First-principles data

Crystal, Symmetry, System, Method, Cell volume per atom [Å³/atom], experiment
orthorhombic C₄H₁₆Cl₆N₂Pt, Immm, -2.4% uniaxial strain along [100], MACE-MPA-0+D3(BJ) (machine-learned potential), 13, -
hexagonal vanadium disilicide, -, +1.2% uniaxial strain along [11-20], CHGNet 0.3.0 (machine-learned potential), 13, unstrained VSi2 (P6422): volume 12.82 Å³/atom (diffraction)
trigonal MoN₅Ta₂W₂, P3m1, -, MS-PBEl, 10, -
tetragonal Ru₃Ta₄W, P4/mmm, -, mBEEF, 16, -
monoclinic BrCl₃F₄O₈Sb₈, Pm, -, r2SCAN+rVV10, 21, -
monoclinic NaO₃RbSn, C2/c, -, r2SCAN meta-GGA, 16, -
tetragonal Ag₂CaSe₄, I4₁/a, at 1 GPa, r2SCAN-L, 24, -
rhombohedral PS₃Sc₈Se₃, R-3m, -, r2SCAN meta-GGA, 20, -